compound & space group & case & method & remark & result & experimental value \\
\hline
triclinic Ca$_2$Bi$_2$O$_7$ & P$\bar{1}$ & - & DFT-PBEsol & - & Hill-averaged shear modulus G$_H$ 18.14 GPa; Young's modulus (Voigt–Reuss–Hill average) 50.17 GPa; ν$_H$ 0.383; isotropic aggregate V$_P$ 4.065 km s⁻¹; speed of sound (shear waves, polycrystal) 1.769 km s⁻¹ & - \\
tetragonal rutile tin dioxide & - & - & rVV10 & - & mean atomic volume 12.7 A^3/atom & volume = 11.92 Å³/atom (diffraction) \\
cubic manganese gallium nitride (Mn$_3$GaN) & Pm$\bar{3}$m & - & r2SCAN, by a search for non-collinear orders & - & total magnetic moment allowing for noncollinear order 0.00 μB per formula unit & - \\
In2GaBN4 & Amm2 & - & GFN1-xTB (tight binding) & doubtful: it relaxed to a cell whose proportions differ from the given one's by over 8% & mean atomic volume 12.9 A^3/atom & - \\
orthorhombic Sb$_5$Se & Imm2 & - & r2SCAN+rVV10 & - & calculated electronic band gap E$_g$ with SOC included 0.00 eV & - \\
CaAg$_{0.75}$Pt$_{0.25}$Sb & Pnma & random solid solution & DFT-r2SCAN & - & mixing energy 26.3 meV per atom; interaction parameter Ω 0.420 eV per shared site; net magnetic spin moment μ$_{spin}$ 0.00 Bohr magnetons per atom; mass per unit volume 6.55 g/cm³; V/V$_{Vegard}$ − 1 1.4 % & - \\
trigonal RbPtO$_6$I & P312 & (11$\bar{2}$0)-plane biaxial strain: -0.8% & DFT-r2SCAN & - & lowest zone-center optical phonon frequency (negative if imaginary) 71.13 cm^-1; average electronic part of the relative permittivity 3.718; mean long-wavelength refractive index 1.928 & - \\
triclinic C$_2$H$_5$KN$_3$O$_4$PS & P$\bar{1}$ & - & r2SCAN+rVV10 & - & potassium 3p occupation number per atom 6.0; mean energy of the filled potassium 3p states measured from the valence band edge -11.70 eV; carbon 2p occupation number per atom 1.7; mean energy of the filled carbon 2p states measured from the valence band edge -6.92 eV; phosphorus 3p occupation number per atom 1.6; mean energy of the filled phosphorus 3p states measured from the valence band edge -6.24 eV & - \\